When Fe11Si (Cmmm) is calculated with SevenNet-0 (machine-learned potential), the atomic volume is 12 A^3/atom.
When Ti2VIr5 (Pbam) is calculated with r2SCAN, the atomic volume is 14 A^3/atom.
We ran r2SCAN on Sr$_2$BiCmO$_6$ (No. 14) and found that its atomic volume is 15 A^3/atom.
When trirutile MgSb$_2$O$_6$ is calculated with r2SCAN, the atomic volume is 11 A^3/atom. In experiments on it, the volume is 10.97 Å³/atom (diffraction).
We ran r2SCAN on AlGa$_3$Pt$_4$La$_2$ (No. 115) and found that its atomic volume is 19 A^3/atom.
When Cs2AgVS4 (Fddd) is calculated with r2SCAN, the atomic volume is 32 A^3/atom. As measured, it has a volume of 30.87 Å³/atom (diffraction).
When Ga$_2$InAgBa (No. 44) is calculated with r2SCAN, the atomic volume is 25 A^3/atom.
We ran r2SCAN on La$_3$Si$_6$N$_{11}$ (No. 100) and found that its atomic volume is 13 A^3/atom. As measured, it has a volume of 12.59 Å³/atom (293 K, diffraction).
When W$_2$InN$_5$ (No. 55) is calculated with r2SCAN, the atomic volume is 15 A^3/atom.
When Ru$_2$LiNaSe$_6$ (No. 5) is calculated with PBEsol, the atomic volume is 21 A^3/atom.
We ran PET-OMat-S (machine-learned potential) on CuAu$_2$ (No. 139) and found that its atomic volume is 16 A^3/atom.
When Re$_3$Si$_4$ (No. 139) (at 4 GPa) is calculated with SG4, the atomic volume is 13 A^3/atom.
When Fe$_5$Nb$_2$GeB$_2$ (No. 127) is calculated with r2SCAN, the atomic volume is 11 A^3/atom.
We ran r2SCAN on Ni$_3$Mn (No. 139) and found that its atomic volume is 11 A^3/atom. In experiments on Ni3Mn (Pm-3m), the volume is 11.60 Å³/atom (diffraction).
We ran r2SCAN on RhRuCaSi$_2$ (No. 119) and found that its atomic volume is 17 A^3/atom.
When Lu2Sn2O7 (Imma) is calculated with HSE06, the atomic volume is 13 A^3/atom.
When half-Heusler PtScSb (-3% biaxial strain in the (110) plane) is calculated with PBEsol, the atomic volume is 20 A^3/atom.
We ran r2SCAN on a chemically disordered alloy of Zn$_{0.5}$Mg$_{0.5}$SiN$_2$ (No. 33) and found that its atomic volume is 10 A^3/atom.
We ran CHGNet 0.3.0 (machine-learned potential) on NbPbNO$_2$ (No. 123) and found that its atomic volume is 14 A^3/atom.
We ran rVV10 on HgSbO2I (P21/m) and found that its atomic volume is 24 A^3/atom.
When Heusler GaRu$_2$Nb is calculated with LDA, the atomic volume is 14 A^3/atom.
We ran HSE06 on WUN$_4$ (No. 123) (+0.5% biaxial strain in the (001) plane) and found that its atomic volume is 11 A^3/atom.
When alpha-Cr$_2$CaO$_4$ is calculated with r2SCAN+U, the atomic volume is 12 A^3/atom. As measured, Cr2CaO4 (Pmmn) has a volume of 11.79 Å³/atom (diffraction).
We ran r2SCAN on Pt$_3$YLa$_2$Ge$_4$ (No. 115) and found that its atomic volume is 21 A^3/atom.